First-principles data

r2SCAN+rVV10 predicts that orthorhombic BiTl2IBr4 [Pnma] has a formation energy of -0.86 eV/atom.

DFT (r2SCAN) predicts that rhombohedral ZnLaPO [R-3m] has a formation energy of -2.09 eV/atom.

PET-OMat-S (machine-learned potential) predicts that D03 Mg3La has a formation energy of -0.13 eV/atom. In experiments on it, the formation enthalpy is -12.9 kcal/mol (298 K).

PET-MAD-S 1.6 (machine-learned potential) gives rhombohedral Ti2N [R-3m] a formation energy of -1.43 eV/atom. Experimentally, Ti2N (P42/mnm) has a formation enthalpy of -397.4 kJ/mol (handbook value quoted as experimental).

DFT (PBEsol) gives orthorhombic NiSiSe [Pca21] a formation energy of -0.40 eV/atom.

DFT (PBE) gives 12R-FeNaCs2F6 a formation energy of -2.61 eV/atom.

SevenNet-0 (machine-learned potential) gives tetragonal ZnCuO2 [I-42d] a formation energy of -0.92 eV/atom.

DFT (r2SCAN) gives tetragonal Ni2EuSb2 [I4/mmm] a formation energy of -0.59 eV/atom.